Crystal, Symmetry, Case, Functional, Calculated band gap [eV], observed
orthorhombic SrMnTa2N4 (strontium manganese tantalum nitride), #63, -, DFT-r2SCAN, 0.00, -
orthorhombic Au1 Ca1 La1 S1 Se2, #63, -, DFT-HSE06, 1.96, -
epsilon-MoO3, -, -, DFT-HSE06, 3.19, "MoO3 (orthorhombic alpha-MoO3, Pnma): band gap 3.2 eV"
monoclinic SrGaWO5 (strontium gallium tungsten oxide), #15, -, DFT-HSE06, 1.29, -
Ag2ZnSnSTe3, Cm, -1% biaxial strain in the (001) plane, WC, 0.00, -
tetragonal As2 Ce1 La1 O2 Zn2, #99, -, DFT-HSE06, 1.32, -
triclinic Bi1 Br5 I1 In1 Rb2, #1, constrained to the K2InBiIBr5 lattice, DFT-HSE06, 1.30, -
tetragonal ordered GaP0.2As0.8, #82, constrained to the In5PAs4 lattice, PBE0, 0.42, "GaP0.2As0.8 (alloy, F-43m): band gap 1.67 eV (polycrystal, 1e+17 carriers per cm³, 300 K, direct, electroreflectance)"
orthorhombic Ti-Rh-Ir-Pt compound TiRhIrPt, #47, -, DFT-r2SCAN, 0.00, -
monoclinic K3Al2As3 (potassium aluminum arsenide), #11, -, DFT-HSE06, 2.09, -
tetragonal RbZn4As3 (rubidium zinc arsenide), #123, -, DFT-HSE06, 0.69, "band gap 0.58 eV (polycrystal, Arrhenius fit of intrinsic resistivity above 595 K)"
monoclinic Bi1 C2 Cs1 O6, #15, -, DFT-HSE06, 5.76, -